Calculated properties

Calculations on Nb₂ScC₂ (space group #15) with r2SCAN yield a permittivity at 633 nm (ε1) of 0.18 and a permittivity at 633 nm (ε2) of 16.

Calculations on EuCs₂F₆ (space group #164) with r2SCAN yield an effective density of valence states at 300 K of 1.1e+21 per cm³, a distance to the next valence band of its spin of 0.31 eV and a distance to the valence top of the other spin of 0.61 eV.

With r2SCAN, we obtain for AuNi₈Sc₃ (space group #160) a states at the Fermi level per eV per atom of its element (Sc 3d) of 0.31, a states at the Fermi level per eV per atom of its element (Ni 3d) of 0.72 and a states at the Fermi level per eV per atom of its element (Au 5d) of 0.057.

In experiments on NaAgZr2F11 (P-1), the volume is 14.99 Å³/atom (diffraction). Calculations on NaAgZr2F11 (space group P-1) with r2SCAN yield a volume of 15 Å³ per atom.

With HSE06, we obtain for ScRbFr₂Br₆ (space group #225) a calculated least direct gap of 4.76 eV, a calculated band gap with spin-orbit coupling of 4.65 eV and a calculated least direct gap with spin-orbit coupling of 4.69 eV.

Calculations on HfNb2C3 (space group P-3m1) with PBEsol with the coupling to phonons yield a Sommerfeld coefficient γ of 6.21 mJ/(mol K²).

With r2SCAN, we obtain for NiRh2Zn4 (space group I4/mmm) a states at the Fermi level per eV per atom of its element (Ni 3d) of 0.17, a states at the Fermi level per eV per atom of its element (Rh 4d) of 0.22 and a states at the Fermi level per eV per atom of its element (Zn 3d) of 0.008.

With r2SCAN+rVV10 shifted to the HSE06 gap, we obtain for TaRb₂OCl₅ (space group #107) an onset of direct absorption at 1 per μm of 4.35 eV, a calculated onset above band gap of 0.44 eV, an onset of direct absorption at 10 per μm of 4.78 eV, a direct absorption at 589 nm of 0.00 per μm and an efficiency of an ideal solar cell 0.5 μm thick by direct absorption of 0.0 %.

With r2SCAN+rVV10, we obtain for MgBe4TeSe4 (space group P21) a formation energy of -0.9 eV per atom.

Calculations on LuKGe₂O₆ (space group #15) with r2SCAN yield a quadrupole coupling size (Lu) of 1066 MHz, a highest NQR line (Lu) of 226 MHz, a field gradient Vzz (Ge) of -8.93 ×10²¹ V/m², a field gradient's asymmetry (Ge) of 0.15, a quadrupole coupling size (Ge) of 42.3 MHz and a highest NQR line (Ge) of 7.04 MHz.

With r2SCAN+rVV10, we obtain for Im-3m Fe(100) on P42/mnm MgSb2O6(001) a shortest distance across of 1.98 Å and an interface dipole of -1.68 eV.

Calculations on Os2BC (space group P-6m2) with SevenNet-l3i5 (machine-learned potential) yield a volume of 10 Å³ per atom.

With r2SCAN, we obtain for Sn₃IrCa₃ (space group #12) (remark: metallic, and in good metals electrons carry most of the heat) a bulk over shear modulus of 1.94, a longitudinal sound speed of 3.95 km/s, a transverse sound speed of 2.18 km/s, a mean sound speed of 2.43 km/s, a Debye temperature of 242 K and a minimum lattice thermal conductivity of 0.52 W/(m K).

With r2SCAN, we obtain for MgLa₂O₄ (space group #138) a volume of 14 Å³ per atom.

With r2SCAN with HSE06 band edges, we obtain for the point defect v_Cs in ZnCs₃H₅ (space group #140) (site 8h at 0.18 0.68 0) (remark: further charges may be stable) a zero phonon line (electron capture at charge 0) of 3.08 eV, a relaxation energy (electron capture at charge 0) of 0.43 eV, a mean phonon energy (electron capture at charge 0) of 67 meV, a classical barrier to nonradiative capture (electron capture at charge 0) of 4.10 eV, an emission peak if radiative (electron capture at charge 0) of 2.65 eV and an emission width at 300 K (electron capture at charge 0) of 0.43 eV.

Calculations on TlZnCrF6 (space group P312) with r2SCAN+U shifted to the HSE06 gap yield an onset of direct absorption at 1 per μm of 5.41 eV, a calculated onset above band gap of 0.29 eV, an onset of direct absorption at 10 per μm of 6.67 eV, a direct absorption at 589 nm of 0.00 per μm and an efficiency of an ideal solar cell 0.5 μm thick by direct absorption of 0.0 %.

With r2SCAN, we obtain for In₅ZnPd₆ (space group #71) a volume of 17 Å³ per atom.

With r2SCAN+rVV10 shifted to the HSE06 gap, we obtain for PuTb₃Cs₃S₈ (space group #166) a refractive index at long wavelengths of 2.15, an electronic permittivity of 4.63, a refractive index at 589 nm of 2.36, a birefringence at long wavelengths of 0.163, a birefringence at 589 nm of 0.348 and an onset of direct absorption at 1 per μm of 2.14 eV.

With HSE06, we obtain for the point defect Pm_Ba in ZnBa₂N₂ (space group #139) (remark: further charges may be stable; 4f levels left out) a transition level above valence band (+1/0) of 1.26 eV and a transition level below conduction band (+1/0) of 0.01 eV.

With r2SCAN, we obtain for InPd₄La₂P₃ (space group #115) a nearest neighbours (Pd–P) of 2.37 Å, a nearest neighbours (Pd–In) of 2.67 Å and a nearest neighbours (La–P) of 3.16 Å.

Experimentally, SnNi3 (Fm-3m) has a volume of 13.37 Å³/atom (diffraction). With r2SCAN, we obtain for D03 SnNi₃ a volume of 13 Å³ per atom.

With r2SCAN, we obtain for InSrBa (space group #12) a spin polarisation at Fermi level of -81 %.

Calculations on Cr2As (space group P-62m) with r2SCAN yield a reflectance (450 nm) of 44 %, a reflectance (550 nm) of 45 %, a reflectance (633 nm) of 44 % and a reflectance (650 nm) of 44 %.

Calculations on a (101)-oriented surface of Ru₂MnO₆ (space group #136) with r2SCAN yield a surface energy of 1.8 J/m².

Calculations on MgPbSeTe (space group #160) with PET-OMAD-S (machine-learned potential) yield a bulk modulus of 49 GPa.

Calculations on SnGa₄S₇ (space group #7) with r2SCAN yield an elastic constant (C44) of 19.7 GPa, an elastic constant (C55) of 12.9 GPa, an elastic constant (C66) of 16.4 GPa, an elastic constant (C15) of -0.1 GPa, an elastic constant (C25) of -1.0 GPa and an elastic constant (C35) of -5.3 GPa.

Calculations on a TaN(10-10) [P-6m2] contact on ZnSe(110) with r2SCAN+rVV10 with HSE06 band edges (remark: this method failed a lab check: a barrier's change between two metals on one substrate) yield an electron barrier of 1.83 eV and a hole barrier of 0.516 eV.

With r2SCAN+rVV10, we obtain for AgErCaTe₃ (space group #11) a volume of 29 Å³ per atom.

With HSE06, we obtain for Sn₄TeSe₄ (space group #87) a calculated band gap of 0.0 eV.

With r2SCAN, we obtain for a (110)-oriented surface of NbGaCa₂O₆ (space group #12) (terminated by half a plane of Ga, with O beneath) a filled surface states above valence top of 0.16 eV, an empty surface states below conduction bottom of 0.30 eV and a tensile surface stress averaged over directions of -0.7 N/m.

Measurements on TiO2 (rutile, P42/mnm) find a formation enthalpy of -944 kJ/mol (298 K). Calculations on titanium dioxide (space group #154) with rSCAN (remark: doubtful: it includes the strain energy of another functional's geometry) yield a formation energy of -3.2 eV per atom.

Calculations on the point defect C_Sb in ordered Ga₀.₂Al₀.₈Sb (space group #44) (site 4d at 0 0.3 0.75) with HSE06 yield a transition level above valence band (0/-1) of 0.03 eV and a transition level below conduction band (0/-1) of 1.57 eV.